DFT results

[r2SCAN] CrBe12 [I4/mmm]: rms displacement at 298 K (Cr, c) = 0.057 Å, rms displacement at 298 K (Cr, perpendicular to c) = 0.061 Å, rms displacement at 298 K (Be, c) = 0.077 Å, rms displacement at 298 K (Be, perpendicular to c) = 0.074 Å
[r2SCAN] orthorhombic CaTiS3 (calcium titanium sulfide) [Pnma, no. 62]: hole mass (along b) = 0.25 m_e, hole mass (along c) = 0.42 m_e, hole mass (along a) = 0.55 m_e
[HSE06+SOC] monoclinic Ag2CdSnSe3S [Cm, no. 8], p-type transport: Seebeck coefficient at 300 K (doping 1e+18 per cm³) = 450 μV/K, Seebeck coefficient at 300 K (doping 1e+19 per cm³) = 261 μV/K, Seebeck coefficient at 300 K (doping 1e+20 per cm³) = 120 μV/K, Seebeck coefficient at 300 K (doping 1e+21 per cm³) = 64 μV/K
[HSE06+SOC] Cu3Au-type Pt3Pb, p-type transport: highest power factor over relaxation time (300 K) = 14 ×10¹⁰ W/(m K² s), highest power factor over relaxation time (600 K) = 28 ×10¹⁰ W/(m K² s), highest power factor over relaxation time (900 K) = 28 ×10¹⁰ W/(m K² s)
[r²SCAN+rVV10] Co5RhTe12 [C2/m]: states at the Fermi level per eV per atom of its element (Co 3d) = 0.56, states at the Fermi level per eV per atom of its element (Rh 4d) = 0.26, states at the Fermi level per eV per atom of its element (Te 5s) = 0.010, states at the Fermi level per eV per atom of its element (Te 5p) = 0.38
[r2SCAN] tetragonal AgAlSnS4 [I-4, no. 82]: hole mass (harmonic mean over directions) = 1.790 m_e, highest zone-centre vibration of the computed cell = 446.7 cm⁻¹
[r²SCAN+SOC] tetragonal Ag2GaBO4 [I-4, no. 82], p-type transport (remark: The undoped crystal's own electrons and holes change the coefficient by 10 μV/K or more up to 10¹⁸ per cm³ at 600 K and up to 10¹⁹ at 900 K, and the second set's often at heavier doping and lower temperature too. Those values, of which some even have their sign reversed, hang on the gap, and on giving electrons and holes the same relaxation time. r2SCAN usually makes a gap too narrow. HSE06 gives these bands a gap of 2.03 eV): Seebeck coefficient at 600 K (doping 1e+18 per cm³) = 795 μV/K, Seebeck coefficient at 600 K (doping 1e+19 per cm³) = 650 μV/K, Seebeck coefficient at 600 K (doping 1e+20 per cm³) = 452 μV/K, Seebeck coefficient at 600 K (doping 1e+21 per cm³) = 254 μV/K
[PET-OMat-S (machine-learned potential)] orthorhombic NiSbSe [Pmn2_1, no. 31]: volume = 19.8 Å³/atom [measured: NiSbSe (P213): volume 18.79 Å³/atom (diffraction)]
[TM] MgZrTeO6 [P312], +1% biaxial strain in the (11-20) plane: volume = 12.1 Å³/atom
[r2SCAN] hexagonal EuZnSi [P6_3/mmc, no. 194]: reflectance (450 nm) = 36 %, reflectance (550 nm) = 42 %, reflectance (633 nm) = 45 %, reflectance (650 nm) = 46 %
[r2SCAN] rhombohedral Li6Pd2Si(10-11) slab [R-3m, no. 166]: work function = 2.96 eV
[r2SCAN] tetragonal Ba2Zn4InAl3 [P-4m2, no. 115]: wavelength (dip in reflectance) = 710 nm, reflectance (dip in reflectance) = 52 %
[LDA] C10H6Se2 [P-1], at 1 GPa: hole mass (harmonic mean over directions) = 1.890 m_e
[PBEsol] MgZnGe [F-43m]: density of states within about 0.2 eV of the Fermi level = 0.183 states/eV per atom, mean Fermi velocity = 8.514 10⁵ m/s, shear modulus (Hill average) = 26.02 GPa, Young's modulus (Hill average) = 68.50 GPa, elastic constant C11 = 88.47 GPa, elastic constant C12 = 49.02 GPa
[DD-RSH-CAM] NaCl-type lithium hydride, Cd_Li (remark: further charges may be stable): transition level above valence band (+1/-1) = 4.55 eV, transition level below conduction band (+1/-1) = 0.54 eV
[r²SCAN+rVV10 with HSE06 band edges] K2Te(111) [Fm-3m] with a Pd(111) [Fm-3m] overlayer (remark: this method failed a lab check: a barrier's change between two metals on one substrate): electron barrier = 0.539 eV, hole barrier = 2.24 eV
[r²SCAN+rVV10] C14H9Cu2N5S2 [P-1]: energy above hull = 213 meV/atom, cohesive energy = 5.20 eV/atom, density = 2.13 g/cm³
[r2SCAN] monoclinic Sr3CuPtO6 [C2/c, no. 15]: bulk over shear modulus = 1.96, longitudinal sound speed = 5.18 km/s, transverse sound speed = 2.86 km/s, mean sound speed = 3.18 km/s, Debye temperature = 395 K, minimum lattice thermal conductivity = 1.1 W/(m K)
[HSE06] tetragonal TaGeSb(100) slab [P4/nmm, no. 129], film 9.3 angstroms in thickness: calculated band gap = 0.00 eV
[r2SCAN] trigonal Zr2Ni6Ge [P-3m1, no. 164]: volume = 13.3 Å³/atom
[r²SCAN+rVV10] rhombohedral KTbS2 [R-3m, no. 166]: elastic constant (C11) = 103 GPa, elastic constant (C12) = 27.0 GPa, elastic constant (C13) = 27.7 GPa, elastic constant (C33) = 79.1 GPa, elastic constant (C44) = 31.9 GPa, elastic constant (C14) = 11.3 GPa
[r2SCAN] cubic ScAgZn4 [F-43m, no. 216]: states at the Fermi level per eV per atom of its element (Sc 3d) = 1.62, states at the Fermi level per eV per atom of its element (Ag 4d) = 0.11, states at the Fermi level per eV per atom of its element (Zn 3d) = 0.013
[r²SCAN+rVV10] monoclinic C10H4Cl6N2 [C2/c, no. 15]: electron density of states mass = 9.1 m_e, effective density of conduction states at 300 K = 6.8e+20 per cm³, distance to the next conduction band = 0.00 eV, hole mass = 2.5 m_e, hole density of states mass = 4.7 m_e, effective density of valence states at 300 K = 2.5e+20 per cm³
[PBEsol] Li2AlGaTe4 [Pc]: volume = 29.6 Å³/atom